crystal	space group	case	experiment	method	remark	result
Sr3La2O6	I4/mmm	-	-	DFT-PBEsol	doubtful	hole mass (harmonic mean over directions) 1.570 m_e
NaHF2 (01-12)/MgS (100)	-	-	-	r²SCAN+rVV10	-	work of separation 0.481 J/m²; shortest distance across 2.01 Å; interface dipole -1.83 eV
Li3PaTi4O12	Im-3	-	-	DFT (r2SCAN)	-	formation energy -3.15 eV/atom
Y2VO4(AsO4)	I-4m2	temp. 300 K	-	DFT (r2SCAN)	-	lattice thermal conductivity 9.6 W/(m K); isotopically pure lattice thermal conductivity 9.6 W/(m K); lattice thermal conductivity in 100 nm grains 6.5 W/(m K); lattice thermal diffusivity 4.1 mm²/s; isochoric heat capacity 2.31 MJ/(m³ K); heat capacity weighted anharmonic linewidth percent of frequency 1.6
(100) YMoB4 surface	Pbam	terminated by B (out of YMoB), with B, YMo (out of YMoB), B, B, B, B, YMoB, B, B, YMoB and B beneath	-	DFT (r2SCAN)	-	tensile surface stress averaged over directions 0.8 N/m
Y2AgAu3Al4	P-4m2	-	-	DFT (r2SCAN)	-	bulk modulus 109 GPa
Pt5TlSi	P4/mmm	-	-	DFT (r2SCAN)	-	electron phonon coupling lambda 0.34; three lowest branches share of lambda 33 %; superconducting temperature 0.00 K; superconducting temperature anisotropic 0.00 K; Sommerfeld coefficient with phonon enhancement 10 mJ/(K² mol of formula units); states of both spins at Fermi level 0.45 per eV per atom
(11-22) BaPtTeO6 surface	P312	O-terminated, with 2 O beneath	-	DFT (r2SCAN)	-	surface energy 1.11 J/m2
CdAl2SnAs4	I-4	-	-	DD-RSH-CAM with spin-orbit coupling	-	computed band gap 1.21 eV
sillimanite (Al2SiO5)	Pnma	substitutional F on the O site, growth environment most conducive to this defect, lattice site 4c (0.0, 0.25, 0.52)	-	r²SCAN with HSE06 band edges	-	formation energy with Fermi level in mid gap 0.76 eV
TmRuPO	P4/nmm	-	-	hybrid DFT (HSE06)	4f levels left out	computed band gap 0.00 eV
NaScSiO4	Pnma	-	-	hybrid DFT (HSE06)	-	computed least direct gap 6.46 eV; computed band gap with spin-orbit coupling 6.37 eV
barium molybdate	I4_1/amd	-	BaMoO4 (I41/a): Debye temperature 295 K (calorimetric, relaxation calorimetry at very low temperatures)	DFT (r2SCAN)	-	highest phonon frequency 928 cm-1; highest longitudinal phonon frequency at gamma 926 cm-1; mean phonon frequency 338 cm-1; Debye temperature of the mean phonon frequency 648 K; widest phonon gap 417 cm-1; zero point energy 62.9 meV/atom
C7H7Cl5Ru	P-1	-	-	r²SCAN+rVV10	-	energy above hull 158 meV/atom; cohesive energy 4.39 eV/atom; density 2.28 g/cm³
La2SnTe	C2/c	-	-	r²SCAN+rVV10	-	formation energy -1.43 eV/atom
In2BiS4	Imma	-	-	hybrid DFT (HSE06)	-	computed band gap 0.00 eV